Computed values

1. Cu5S4 (I-42m): DFT (r2SCAN) wavelength (dip in reflectance) 550 nm, reflectance (dip in reflectance) 3 %
2. YAsS (Pnma): DFT (r2SCAN) volume 21.1 Å³ per atom
3. triclinic C₁₈H₁₀F₃NO₆S₄ (P-1), at 3 GPa: rVV10 lattice constant a 7.660 Å, lattice constant b 7.532 Å, lattice constant c 16.03 Å, density 2.058 g/cm³, mean distance to the nearest neighbour 1.277 Å, shortest distance from F to its first shell of neighbours 1.358 Å [lab value: C18H10F3NO6S4 (P-1): a = 7.893, b = 8.096, c = 16.569 Å (single crystal, 300 K, single-crystal X-ray diffraction, on the paper's own axes)]
4. Mg2NiIr3Si4 (P-4m2): DFT (r2SCAN) interband ε2 (0.5 eV) 67, interband ε2 (0.75 eV) 60, interband ε2 (1 eV) 45, interband ε2 (1.25 eV) 32, interband ε2 (1.5 eV) 27, interband ε2 (2 eV) 21
5. trigonal AsB₃Se₂ (P3m1): hybrid DFT (HSE06) calculated band gap 1.56 eV
6. cubic FeMnSi₂ (Fm-3m): DFT (r2SCAN) site moments (Mn) 0.23 μB, site moments (Fe) 0.30 μB
7. Gd2W4O15 (P21/c), (010) surface, ending in half a plane of O over O, O, W, O, half a plane of O and W, from the bulk band edges: DFT (r2SCAN) surface electron affinity 4.82 eV
8. monoclinic Cl₆H₄NSb (C2/c): r2SCAN+rVV10 energy above hull 0.0 meV/atom, cohesive energy 2.92 eV/atom, density 2.69 g/cm³, formation energy with spin-orbit coupling -0.853 eV/atom